DFT results

[GGA-PBEsol] cubic Ta (Im-3m), +1% uniaxial strain along [001]: mean atomic volume = 18 Å³/atom; vs experiment: unstrained Ta (Im-3m): volume 18.01 Å³/atom (diffraction)
[r²SCAN] CaZrO3 (Cmcm): mean atomic volume = 13 Å³/atom; vs experiment: CaZrO3 (Pm-3m): volume 12.99 Å³/atom (diffraction)
[LDA] Ir5Cu (P4/mmm): mean atomic volume = 13 Å³/atom
[r²SCAN] tetragonal Cu3Hf5 (P4/mmm): mean atomic volume = 18 Å³/atom
[HSE06+D3] monoclinic P2OS2 (C2/m): mean atomic volume = 17 Å³/atom
[r²SCAN] tetragonal PuS2 (P4/nmm): mean atomic volume = 21 Å³/atom
[r2SCAN+rVV10] tetragonal Ca3Tl4Cl10 (I4/mmm): mean atomic volume = 30 Å³/atom
[SCAN] Ba2CaSeO6 (Fm-3m): mean atomic volume = 14 Å³/atom
[r2SCANh] orthorhombic CdAg2SiS4 (Pmn2_1): mean atomic volume = 22 Å³/atom
[r²SCAN] cubic NpMgBa2O6 (Fm-3m): mean atomic volume = 15 Å³/atom
[WC] FeCo3Al2 (P4/mmm), -0.5% uniaxial strain along [001]: mean atomic volume = 11 Å³/atom
[LDA] tetragonal Zr2N (I4_1/amd): mean atomic volume = 16 Å³/atom
[r²SCAN] KLi2RhF6 (C2/c): mean atomic volume = 13 Å³/atom
[r2SCAN+SOC] Zr3Ti6CN2 (C2/m): mean atomic volume = 15 Å³/atom
[GGA-PBEsol] monoclinic Ca4PrO10B3 (Cm): mean atomic volume = 13 Å³/atom; vs experiment: volume 13.05 Å³/atom (296 K, diffraction)
[r2SCAN+rVV10] monoclinic CrRbP2Se7 (C2): mean atomic volume = 28 Å³/atom